Calculated properties

Crystal & Symmetry & Case & measured & Method & Remark & Result \\
\hline
Hf$_4$NbN$_5$ & I4/m & - & - & DFT-r2SCAN & - & elastic constant C$_{16}$ 65.4 GPa \\
Sr3GdB3N6 & R-3m & - & - & PBEsol, at the ground state's structure & - & predicted Ce³⁺ 5d level position below the host CBM 0.48 eV \\
Pd$_6$SbTe$_2$ & I4mm & at p = 10 GPa & - & r2SCAN-L & - & density of electronic states g(E) within roughly 0.2 eV on either side of the Fermi level 0.567 states/eV per atom \\
Zn$_9$Ga$_4$Te$_{11}$ & Pmm2 & - & - & r2SCAN+rVV10 with independent particles and HSE06's gap, at long wavelengths & - & independent-particle birefringence Δn in the long-wavelength limit 0.036; static refractive index in the independent-particle approximation 2.98 \\
K2TiBr4Cl2 & C2/m & - & - & r2SCAN+rVV10 shifted to the HSE06 gap & - & calculated absorption onset relative to the band gap 0.24 eV; direct optical absorption onset E$_{onset}$ at 10 μm⁻¹ 3.02 eV; coefficient of direct absorption for 589 nm light 0.00 per μm; ideal solar cell efficiency η (thickness L = 0.5 μm, direct absorption) 6.4 % \\
Tl$_4$RaSe$_7$ & Pc & - & - & an independent-particle absorption spectrum (r2SCAN+rVV10, shifted to HSE06's gap) & - & optical absorption edge taken at α = 1 μm⁻¹ 1.14 eV; independent-particle birefringence Δn in the long-wavelength limit 0.384; spread of the absorption onset energy E$_{onset}$ between polarisations 0.31 eV; static refractive index in the independent-particle approximation 3.05; ion-clamped dielectric constant within the independent-particle approximation (IPA) 9.28; maximum theoretical power conversion efficiency (PCE) of a solar absorber layer 50 nm thick 16.6 % \\
Hf$_2$CoNi$_6$ & - & thin film exposing the (001) face, ca. 12 Å thick, in the ordered crystal's own setting & - & DFT-PBEsol & - & electron work function 5.00 eV \\
Ca$_5$Ga$_2$Sb$_6$ & Pbam & Mössbauer signal from 121Sb nuclei & - & r2SCAN+rVV10 & - & average Mössbauer isomer shift (IS) referenced to InSb 0.65 mm/s \\
Tl$_2$Pb$_2$NpO$_6$ & C2/m & - & - & r2SCAN+U & - & VBM offset between the two spin channels 0.03 eV; width of the fully spin-polarized energy window above the CBM 0.26 eV \\
CrTiTaO6 & P42nm & - & - & r2SCAN+U & - & O 2p electron count per atom (filled states) 4.9; oxygen 2p band centre (filled states only, valence band top at zero) -3.30 eV \\
AlB2-type YSi$_2$(10$\bar{1}$0)/monoclinic ZrO$_2$(111) & - & - & - & r2SCAN+rVV10 & this method failed a lab check: work of separation & work of separation 0.906 J/m^2 \\
NbO2 & P21/c & - & - & DFT-r2SCAN & - & Fröhlich coupling constant α for holes 1.40; binding energy E$_{pol}$ of a hole polaron 89 meV; hole-polaron mass m$_{pol}$ 2.8 m_e; average LO phonon energy 62 meV \\
BaCaZnAs2 & Cmc21 & at 600 K & - & r2SCAN+rVV10 & - & third- to second-order force ratio F$_3$/F$_2$ in percent at classical thermal displacements 26; 100 × τ$_{4ph}$⁻¹/τ$_{total}$⁻¹ for heat-carrying modes 11; coherences' conductivity κ$_C$ as a percentage of total lattice thermal conductivity 14 \\
chalcopyrite zinc tin arsenide & I$\bar{4}$2d & - & a = 5.85, c = 11.7 Å & DFT-PBE & - & a-axis lattice constant 5.941 Å; c-axis lattice parameter 11.932 Å \\
MoRh$_2$Pt & Amm2 & - & - & DFT-r2SCAN & - & ε$_2$ at 0.5 eV excluding the intraband (Drude) term 110; ε$_2$ at 0.75 eV excluding the intraband (Drude) term 62; ε$_2$ at 1 eV excluding the intraband (Drude) term 53; ε$_2$ at 1.25 eV excluding the intraband (Drude) term 48; ε$_2$ at 1.5 eV excluding the intraband (Drude) term 48; ε$_2$ at 2 eV excluding the intraband (Drude) term 49 \\
antimony pentoxide & Cmcm & - & - & DFT-r2SCAN & - & minimum antimony–oxygen bond distance d$_{min}$ 1.93 Å \\
Y$_5$In$_2$O$_2$ & Imma & - & - & DFT-r2SCAN & - & V/N 23.7 Å3/atom \\
Cs3LaNp2Te6 & C2/m & - & - & r2SCAN+rVV10 & - & electron effective mass for density of states calculations 1.3 m_e; effective density of states for electrons at T = 300 K 3.7e+19 per cm³; splitting between the lowest CB and the next like-spin CB 0.10 eV; m$_h$* 5.5 m_e; hole DOS mass m$_{dh}$ 3.2 m_e; effective DOS N$_v$ (T = 300 K) 1.4e+20 per cm³ \\
C$_4$H$_2$Cl$_2$N$_2$ & P2$_1$/c & - & - & r2SCAN+rVV10 & - & elastic constant C$_{44}$ 2.7 GPa; elastic constant C$_{55}$ 7.7 GPa; elastic constant C$_{66}$ 9.8 GPa; elastic constant C$_{15}$ 6.9 GPa; elastic constant C$_{25}$ 3.3 GPa; elastic constant C$_{35}$ -1.3 GPa \\
V$_3$Sb(110)/PtGe$_2$(110) & - & - & - & r2SCAN+rVV10 & - & work of separation 4.44 J/m^2; shortest interatomic distance across the interface 2.39 Å; contact potential difference -0.657 eV \\
IrPt & Pm-3m & - & - & DFT-HSE06 & doubtful: it includes the strain energy of another functional's geometry & energy per atom referenced to the I41/amd structure 329.1 meV/atom \\
Fr$_2$NaYbCl$_6$ & Fm$\bar{3}$m & - & - & r2SCAN+rVV10 & - & net spin moment 0.00 Bohr magnetons per atom \\
SrLa$_5$P$_6$ & C2/m & - & - & r2SCAN+rVV10 & - & ħω_p 2.43 eV; Fermi velocity v$_F$ (rms) 3.06 ×10⁵ m/s; resistivity–mean free path product (ρλ) 28.2 ×10⁻¹⁶ Ω m²; minimum plasma frequency 2.34 eV; highest plasma frequency ω$_p$ in any direction 2.57 eV; figure of merit ρλ along the optimal transport axis 24.9 ×10⁻¹⁶ Ω m² \\
Al0.4375Ga0.5625N/Al0.75Ga0.25N on GaN(0001) & - & - & - & HSE06 with spin–orbit coupling & - & ΔE$_c$ (Al$_{0.75}$Ga$_{0.25}$N relative to Al$_{0.4375}$Ga$_{0.5625}$N) 0.401 eV; calculated energy gap of Al$_{0.4375}$Ga$_{0.5625}$N 4.003 eV; calculated energy gap of Al$_{0.75}$Ga$_{0.25}$N 4.544 eV \\
Na2FeF5 & C2/c & - & - & r2SCAN+U shifted to the HSE06 gap & - & RI (long-wavelength limit) 1.43; ion-clamped dielectric constant 2.03; refractive index n (λ = 589 nm) 1.44; optical birefringence (λ → ∞) 0.029; birefringence Δn at 589 nm 0.031; constringence 46 \\
Li$_4$Ni$_3$SnO$_8$ & C2/m & - & - & r2SCAN+U & - & energy above the hull (EAH) 23 meV/atom; volumetric mass density 5.15 g/cm3; formation enthalpy with spin-orbit coupling -1.686 eV per atom \\
NbO2Cl & Pnma & - & - & r2SCAN+rVV10 & - & V$_{zz}$ at the Nb nucleus -15.0 ×10²¹ V/m²; EFG asymmetry parameter η at the Nb site 0.91; magnitude of C$_Q$(Nb) 116 MHz; max. NQR freq. (Nb) 18.0 MHz; V$_{zz}$ at the Cl nucleus -11.9 ×10²¹ V/m²; EFG asymmetry parameter η at the Cl site 0.46 \\
MnRh2Ir & P4/mmm & - & - & DFT-r2SCAN & - & V/N 13.7 Å3/atom \\
YSc2NiCu2Al3 & Amm2 & - & - & DFT-r2SCAN & - & minimum nickel–aluminum bond distance d$_{min}$ 2.47 Å; minimum copper–aluminum bond distance d$_{min}$ 2.55 Å; minimum scandium–nickel bond distance d$_{min}$ 2.70 Å; minimum yttrium–nickel bond distance d$_{min}$ 2.85 Å \\
1T-TaS$_2$–GeSe monolayer interface & - & - & - & r2SCAN+rVV10 & - & work of adhesion W$_{adh}$ for rigid separation 0.361 J/m^2; monolayer–substrate separation 3.14 Å; WF of the contact 5.19 eV \\
C$_9$H$_9$BN$_6$O$_3$ & P6$_3$/m & - & - & r2SCAN+rVV10 & - & avg. Bader vol. (C) 9.3 Å3; avg. Bader vol. (H) 5.0 Å3; avg. Bader vol. (B) 1.5 Å3; avg. Bader vol. (O) 17.2 Å3; avg. Bader vol. (N) 13.0 Å3 \\
Ra$_3$Ru$_2$O$_9$ & R$\bar{3}$c & - & - & DFT-HSE06 & - & calculated direct band gap 1.09 eV \\